Pt$_2$Ni$_2$GeSi (space group P4mm, #99) by PBEsol => volume 13.0 Å3/atom
MoWO$_6$ (space group P$\bar{1}$, #2) by HISS => volume 13.5 Å3/atom
TiCrP (space group P$\bar{6}$2m, #189), +1.6% biaxial strain in the (0001) plane by PBEsol => volume 12.6 Å3/atom [measured: unstrained TiCrP (P-62m): volume = 12.96 Å³/atom (diffraction)]
Ca$_4$P$_2$IBr (space group P2/m, #10) by PBEsol+SOC => volume 27.4 Å3/atom
IrPt (space group I4$_1$/amd, #141) by LAK => volume 15.3 Å3/atom
Ra3Y2Cu2PtO10 (space group C2/m) by r²SCAN => volume 14.9 Å3/atom
A15 Cr$_3$Si by r²SCAN => volume 11.5 Å3/atom [measured: volume = 11.81 Å³/atom (diffraction)]
Rb$_2$AuI$_6$ (space group P$\bar{1}$, #2) by r²SCAN+rVV10 => volume 44.0 Å3/atom
Sr$_2$PdH$_6$ (space group I4/mmm, #139) by r²SCAN => volume 11.6 Å3/atom
Zn3MoO5 (space group P3) by r²SCAN => volume 11.8 Å3/atom
orthorhombic Mo$_2$C by HSE06+D3 => volume 11.8 Å3/atom
ZrCu$_5$ (space group F$\bar{4}$3m, #216) by MACE-MPA-0 (machine-learned potential) => volume 13.6 Å3/atom
Cd2SnS2Te (space group P3m1) by PET-MAD-S 1.6 (machine-learned potential) => volume 24.1 Å3/atom
ZrInSn$_2$ (space group P4/mmm, #123) by LAK => volume 24.7 Å3/atom
CaZrIr$_2$ (space group P4/mmm, #123) by PBEsol => volume 18.4 Å3/atom
Ga$_2$SbAs$_3$ (space group P3m1, #156) by r²SCAN+rVV10 => volume 23.5 Å3/atom
Ba$_2$Al$_4$Si$_3$As (space group P$\bar{4}$m2, #115) by r²SCAN => volume 22.4 Å3/atom
Pd$_{14}$CuGa (space group Amm2, #38) by r²SCAN => volume 14.7 Å3/atom
BeSnGe$_2$As$_4$ (space group I$\bar{4}$2m, #121) by PET-MAD-S 1.6 (machine-learned potential) => volume 23.9 Å3/atom
tsumoite (BiTe) by PBEsol => volume 33.6 Å3/atom [measured: volume = 33.94 Å³/atom (diffraction)]
ZnS (space group P63mc), at 5 GPa by r²SCAN => volume 18.5 Å3/atom [measured: ZnS (16-layer polytype, P63mc) at ambient pressure: volume = 19.78 Å³/atom (diffraction)]
Y4Si5Ge (space group C2/m), +1% uniaxial strain along [001] by MACE-MPA-0 (machine-learned potential) => volume 20.5 Å3/atom
Ge5SSe3Te (space group R3m), +0.5% biaxial strain in the (0001) plane by PET-OMAD-S (machine-learned potential) => volume 22.3 Å3/atom
HgInGaTe$_4$ (space group I$\bar{4}$, #82) by r²SCAN+rVV10 => volume 33.2 Å3/atom
ZnAl$_5$ (space group Cmmm, #65) by r²SCAN => volume 15.7 Å3/atom
ZnCdTe2 (space group P-4m2), 1 + 1 superlattice by PET-OMat-S (machine-learned potential) => volume 32.8 Å3/atom
3R-AgAlO$_2$ by r²SCAN => volume 11.0 Å3/atom [measured: AgAlO2 (P63/mmc): volume = 11.09 Å³/atom (diffraction)]
Na2HgSe2 (space group I4/mmm), -1.6% biaxial strain in the (001) plane by PBEsol => volume 28.3 Å3/atom
Ga$_5$B$_2$As$_4$Sb$_3$ (space group R3m, #160) by r²SCAN => volume 22.5 Å3/atom
CuAuSn (space group I4/mmm, #139) by PBEsol => volume 17.7 Å3/atom
NbMo$_4$Ir$_5$ (space group P4/mmm, #123) by r²SCAN => volume 15.0 Å3/atom
NaKPdC2 (space group P3m1) by sX-LDA => volume 20.2 Å3/atom